DFT results

Calculations on Na₄PaSc₃Se₈ in R3̄m, rhombohedral with r²SCAN yield a net magnetization of 0.00 Bohr magnetons per atom.
With r2SCAN+rVV10, we obtain for Mn₂Te₆Tl₃V in C2/m, monoclinic a per-atom electron population of the occupied Tl(6s) states of 1.8, an occupied Tl 6s band center relative to the Fermi level of -5.28 eV, a per-atom electron population of the occupied Tl(6p) states of 1.2, a per-atom electron population of the occupied Mn(3d) states of 5.4, an occupied Mn 3d band center relative to the Fermi level of -3.50 eV and a per-atom electron population of the occupied V(3d) states of 3.8.
With HSE06, we obtain for NiAsO₄·H₂O in C2/c, monoclinic a highest Ni on-site moment magnitude within atom-centered spheres of 0.94 Bohr magnetons.
With r²SCAN, we obtain for barium metatantalate (BaTa₂O₆) in Pbam, orthorhombic (at 300 kelvin) a lattice heat conductivity of 4.6 W/(m K), a lattice thermal conductivity κ_pure of isotopically pure material of 4.6 W/(m K), a lattice thermal conductivity of a polycrystal with 100 nm grains of 3.9 W/(m K), a thermal diffusivity of the lattice of 2.0 mm²/s, a C_V of 2.32 MJ/(m³ K) and an anharmonic phonon line width in % of frequency (heat-capacity-weighted average) of 2.8.
With r2SCAN+U and HSE06, we obtain for Mn3Fe(PO4)4 in Pm a static dielectric constant κ of 9.2.
Calculations on non-crystalline silicon-tellurium-selenium (21 at.% Si, 27 at.% Te and 52 at.% Se) with r2SCAN+rVV10 (remark: a learned potential made the glass; this method failed its lab check; its conductivities tend to be low) yield an Allen–Feldman thermal conductivity κ_AF at 300 K of 0.131 W/(m K) and a thermal diffusivity (300 K) of 0.112 mm²/s.
With r2SCAN with HSE06 band edges, we obtain for interstitial P in CuPt-ordered Ga2AsP in R3m an emission linewidth at 300 K for hole capture by the -1 charge state of 0.28 eV.
With HSE06, we obtain for the (1 0 1) facet of Ba₂Sr₂Zn in I4/mmm, tetragonal (slab thickness = 12.1 Å) (remark: doubtful: it includes the strain energy of another functional's geometry) a surface energy of 0.48 J/m².
Calculations on Al₂Co₂S₅ in Pm, monoclinic with r2SCAN+rVV10 yield a ferromagnetic stabilization energy relative to the lowest competing magnetic order of -165 meV per magnetic atom.
With r2SCAN with HSE06 band edges, we obtain for vanadium replacing Sn in kesterite CZTS (at the allowed chemical potentials that minimize its formation energy) a formation energy at the VBM for charge state +1 of 0.64 eV, a formation energy at the VBM for charge state 0 of 1.09 eV and a formation energy at the VBM for charge state -1 of 1.90 eV.
With HSE06, we obtain for Ag4CuCl7 in Cm a calculated electronic band gap of 0.00 eV.
With r²SCAN, we obtain for the Ti 2p photoelectron line of Se₂Ti₉ in Pbam, orthorhombic (reference: titanium, in space group 194) a binding energy E_B (E_F = 0) of 453.45 eV, a XPS chemical shift of -0.35 eV, an initial-state component of the XPS chemical shift of -0.22 eV and a final-state relaxation component of ΔBE of -0.13 eV.
With HSE06, we obtain for a complex of Al replacing Si and Mg replacing Si in α-quartz silica (remark: the host may rearrange around Al_Si–Mg_Si(+1); the host may rearrange around Al_Si–Mg_Si(0)) a (+1/0) charge transition level above the VBM of 1.14 eV and a (+1/0) charge transition level below the CBM of 6.64 eV.
With r²SCAN, we obtain for NbTa5 in Cmmm a V/N of 18.1 Å^3/atom.
Calculations on K₃Rh(C₂O₄)₂Cl₂·4H₂O in C2/m, monoclinic with r²SCAN yield a per-atom electron population of the occupied C(2p) states of 1.9, a DOS-weighted average of E − E_VBM over occupied C 2p states of -6.91 eV, a per-atom electron population of the occupied O(2p) states of 4.8, a DOS-weighted average of E − E_VBM over occupied O 2p states of -4.06 eV, a per-atom electron population of the occupied Cl(3p) states of 5.5 and a DOS-weighted average of E − E_VBM over occupied Cl 3p states of -2.41 eV.
Experimentally, Li2CdSnS4 (Pmn21) has a band gap of 3.26 eV (powder, diffuse reflectance). With HSE06, we obtain for Li2CdSnS4 in Pmn21 a calculated electronic band gap of 3.07 eV.
With r2SCAN shifted to the HSE06 gap, we obtain for YNbN2 in P63/mmc a calculated offset of the absorption onset above the band gap of 0.43 eV, an E_onset (direct absorption, α = 10/μm) of 1.70 eV, a direct optical absorption coefficient α at λ = 589 nm of 47 per μm and a η_max of an ideal 0.5 μm thick solar cell (direct transitions only) of 5.5 %.
With WC, we obtain for C₄HfTi₃ in Pm3̄m, cubic a density of states within about 0.2 eV of the Fermi energy of 0.146 states/eV per atom.
With an estimate of Ce³⁺'s light (r2SCAN+U ΔSCF and a learned potential's force constants, scaled to measurement), we obtain for Be₂GeLa₂O₇ in P4̄2₁m, tetragonal a predicted energy of the 5d–4f luminescence of Ce³⁺ of 3.37 eV.
Calculations on Al on Hf's site in Hf3SnO8 in P2 (site 1c at 0.5 0.5 0) with r2SCAN with HSE06 band edges yield a ZPL energy for electron capture by the 0 charge state of 4.02 eV, a lattice relaxation energy for electron capture by the 0 charge state of 1.41 eV, an avg. phonon energy (e⁻ capture at q = 0) of 51 meV, a lower bound to the Huang-Rhys S factor for electron capture at a centre in charge state 0 of 27.8, a classical energy barrier to non-radiative electron capture by the defect in charge state 0 of 1.21 eV and a PL band maximum ħω_max for radiative capture of a CBM electron in charge state 0 of 2.61 eV.
With r2SCAN with HSE06 band edges, we obtain for O on P's site in Ga7AlP8 in F-43m (site 16e at 0.38 0.38 0.38) a (+1/0) charge transition level above the VBM of 1.17 eV, a (+1/0) charge transition level below the CBM of 1.10 eV, a (0/-1) charge transition level above the VBM of 1.50 eV and a (0/-1) charge transition level below the CBM of 0.77 eV.
With mTASK, we obtain for LuO₈ScV₂ in I4̄, tetragonal a reciprocal of the direction-averaged inverse hole effective mass of 2.228 m_e.
With r2SCAN with HSE06 band edges, we obtain for Li replacing Mg in chalcopyrite magnesium silicon arsenide a (0/-1) charge transition level above the VBM of 0.04 eV and a (0/-1) charge transition level below the CBM of 1.77 eV.
With r2SCAN+U, we obtain for NiAu2F8 in P21/c a B/G ratio of 1.54, a longitudinal wave speed c_L of 2.76 km/s, a S-wave velocity V_S of 1.63 km/s, an average speed of sound of 1.81 km/s, a Debye temperature of 224 K and an amorphous limit of the lattice thermal conductivity of 0.58 W/(m K).
With r²SCAN, we obtain for AlCuSSe in Cc, monoclinic (at 300 kelvin) a lattice heat conductivity of 5.7 W/(m K), a lattice thermal conductivity κ_pure of isotopically pure material of 5.8 W/(m K), a lattice thermal conductivity of a polycrystal with 100 nm grains of 2.4 W/(m K), a thermal diffusivity of the lattice of 3.1 mm²/s, a C_V of 1.86 MJ/(m³ K) and an anharmonic phonon line width in % of frequency (heat-capacity-weighted average) of 2.4.
Calculations on K2CdO2 in Pbcn with HSE06 yield a high-frequency dielectric constant of 3.12, a refr. index of 1.77, an optical anisotropy Δn of 0.180, a R (below E_g) of 0.077 and an electronic part of the polarisability (α_el) of 9.43 Å³ per formula unit.
Calculations on Ba₂CuO₄Zn in P4/mmm, tetragonal with r²SCAN yield a 11 component of the elastic stiffness tensor in Voigt notation of 148 GPa, a 12 component of the elastic stiffness tensor in Voigt notation of 56.7 GPa, a 13 component of the elastic stiffness tensor in Voigt notation of 39.8 GPa, a 33 component of the elastic stiffness tensor in Voigt notation of 108 GPa, a 44 component of the elastic stiffness tensor in Voigt notation of 11.5 GPa and a 66 component of the elastic stiffness tensor in Voigt notation of 47.0 GPa.
Calculations on free holes in MgO₆Pd₂Pt in Cmmm, orthorhombic with r2SCAN + spin-orbit coupling (remark: The undoped crystal's own electrons and holes change the coefficient by 10 μV/K or more up to 10²⁰ per cm³ at 300 K, up to 10²⁰ at 600 K and up to 10²¹ at 900 K, and the second set's often at heavier doping and lower temperature too. Those values hang on the gap, and on giving electrons and holes the same relaxation time. r2SCAN usually makes a gap too narrow. HSE06 gives these bands a gap of 0.32 eV) yield an absolute Seebeck coefficient S(T = 300 K) at doping level N = 1e+18 cm⁻³ of 105 μV K⁻¹, an absolute Seebeck coefficient S(T = 300 K) at doping level N = 1e+19 cm⁻³ of 115 μV K⁻¹, an absolute Seebeck coefficient S(T = 300 K) at doping level N = 1e+20 cm⁻³ of 170 μV K⁻¹ and an absolute Seebeck coefficient S(T = 300 K) at doping level N = 1e+21 cm⁻³ of 76 μV K⁻¹.
With vdW-DF2, we obtain for Ba₃Bi₄Cu₂Mg₂ in P3̄m1, trigonal ((0001) biaxial strain, ε = +1%) a calculated electronic band gap of 0.00 eV.
Calculations on free holes in P₂SrZn₂ in P3̄m1, trigonal with HSE06 + spin-orbit coupling yield an absolute Seebeck coefficient S(T = 900 K) at doping level N = 1e+18 cm⁻³ of 621 μV K⁻¹, an absolute Seebeck coefficient S(T = 900 K) at doping level N = 1e+19 cm⁻³ of 424 μV K⁻¹, an absolute Seebeck coefficient S(T = 900 K) at doping level N = 1e+20 cm⁻³ of 237 μV K⁻¹ and an absolute Seebeck coefficient S(T = 900 K) at doping level N = 1e+21 cm⁻³ of 93 μV K⁻¹.
With r²SCAN, we obtain for Fe₃Hf₄Ir in Pmmm, orthorhombic a K_0 of 172 GPa.
With HSE06 + spin-orbit coupling, we obtain for the interface of GaAsSb (Sb content 50%) with GaAsSb (Sb content 18.75%), strained to GaAs₀.₉₅Sb₀.₀₅ (001) a conduction band step from GaAs₀.₅Sb₀.₅ to GaAs₀.₈₁₂₅Sb₀.₁₈₇₅ of -0.227 eV, a valence band step from GaAs₀.₈₁₂₅Sb₀.₁₈₇₅ to GaAs₀.₅Sb₀.₅ of 0.341 eV, a calculated energy gap of GaAs₀.₅Sb₀.₅ of 0.862 eV and a calculated energy gap of GaAs₀.₈₁₂₅Sb₀.₁₈₇₅ of 0.977 eV.